composition, source, cell volume
"Sn4P3 (As3Sn4 type, R-3m, hexagonal axes, 21 atoms per cell, X-ray diffraction)", experimental, "481.7 Å³, or 22.94 Å³ per atom"
"C15H17 (P-1, Z = 2, 293 K, diffraction)", experimental, "591.7 Å³, or 9.25 Å³ per atom"
"BeSe (zincblende (B3), F-43m, Z = 4)", experimental, "132.7 Å³, or 16.58 Å³ per atom"
"PdTe2 (CdI2 type, P-3m1, 3 atoms per cell, 300 K, powder XRD refinement)", experimental, "72.42 Å³, or 24.14 Å³ per atom"
"RbF (cF8, Fm-3m, Z = 4)", experimental, "179.4 Å³, or 22.43 Å³ per atom"
"SrH2C2O4 (P41212, Z = 4, 334 K, diffraction)", experimental, "488.4 Å³, or 13.57 Å³ per atom"
"KBe2BO3F2 (R32, hexagonal axes, Z = 3)", experimental, "318.1 Å³, or 11.78 Å³ per atom"
"CaMgC2O6 (R-3, hexagonal axes, 30 atoms per cell, diffraction)", experimental, "320.8 Å³, or 10.69 Å³ per atom"
"K2BeC4O8 (Pnma, 60 atoms per cell, diffraction)", experimental, "788.5 Å³, or 13.14 Å³ per atom"
"K2ReH9 (hexagonal, P-62m, Z = 3)", experimental, "440.3 Å³, or 12.23 Å³ per atom"
"C16H13F6N5O (P1, 41 atoms per cell, 100 K, diffraction)", experimental, "399.5 Å³, or 9.74 Å³ per atom"
"Ca (bcc, Im-3m, 2 atoms per cell, 888 K, sample contained 0.1% Mg, X-ray diffraction)", experimental, "90.4 Å³, or 45.20 Å³ per atom"
"NaReO4 (tetragonal, I41/a, Z = 4)", experimental, "339.6 Å³, or 14.15 Å³ per atom"
"H4C3SN2O3 (C2/c, 104 atoms per cell, 293 K, diffraction)", experimental, "1057 Å³, or 10.16 Å³ per atom"
"ScSi2 (P6/mmm, 3 atoms per cell, diffraction)", experimental, "45.05 Å³, or 15.02 Å³ per atom"
"Sn3Ru2 (P-4c2, Z = 4, diffraction)", experimental, "377.7 Å³, or 18.88 Å³ per atom"